Simulation summary

Experimentally, Sc0.25Al0.75N (alloy, wurtzite, P63mc) has a static permittivity of 22 (film, along c, 300 K, capacitance-voltage). We ran r2SCAN on ScAl3N4 [Pm-3m] (12 GPa) and found that its static dielectric constant κ is 27. When α-zirconium nitride bromide is calculated with r2SCAN+rVV10, the static dielectric constant κ is 15. Measurements on unstrained CdS (P63mc) find a static permittivity of 10. We ran PBEsol on zinc-blende cadmium sulfide [F-43m] ((110) biaxial strain, ε∥ = +1.5%, ε⊥ = 0) (remark: doubtful) and found that its static dielectric constant κ is 10. We ran HSE06 on FeTiS [F-43m] and found that its static dielectric constant κ is 32. We ran r2SCAN+rVV10 on Hg2SnBr6 [P-1] and found that its static dielectric constant κ is 15. In the lab, KCN (Fm-3m) shows a static permittivity of 6.15 (298 K, at 2 MHz). When KCN [Imm2] is calculated with r2SCAN, the static dielectric constant κ is 4. We ran PBEsol on YSc2InN4 [I-4m2] (remark: doubtful) and found that its static dielectric constant κ is 71. When Th(CN2)2 [I4/mcm] is calculated with r2SCAN+rVV10, the static dielectric constant κ is 16. We ran PBEsol on KAcO2 [P63/mmc] and found that its static dielectric constant κ is 17. When Sc2GaAl3N6 [C2/m] is calculated with PBEsol, the static dielectric constant κ is 33. We ran r2SCAN on dithallium tritelluride [Pnma] and found that its static dielectric constant κ is 48. In experiments on Bi2WO6 (Pca21), the static permittivity is 60 (russellite, 298 K). When bismuth tungstate [Pca21] is calculated with r2SCAN, the static dielectric constant κ is 41. Measurements on AlN (P63mc) find a static permittivity of 9 (wurtzite, at 1 MHz). We ran HSE06 on wurtzite aluminum nitride and found that its static dielectric constant κ is 8. We ran r2SCAN on barium calcium tungstate [I4/m] and found that its static dielectric constant κ is 26. When LaScO3 (Pnma) is measured, the static permittivity is 30 (298 K). We ran PBEsol on lanthanum scandate [P-6m2] and found that its static dielectric constant κ is 17. Experimentally, unstrained GaS (P63/mmc) has a static permittivity of 8.63 (average over crystal directions). When beta-gallium(II) sulfide (-0.75% [1-100] uniaxial strain) is calculated with PBE+D3(BJ), the static dielectric constant κ is 9. In experiments on CuAlO2 (R-3m), the static permittivity is 9.3 (single crystal, in the basal plane, infrared reflectance and fringe fit). We ran PBE on delafossite copper aluminum oxide [R-3m] and found that its static dielectric constant κ is 10.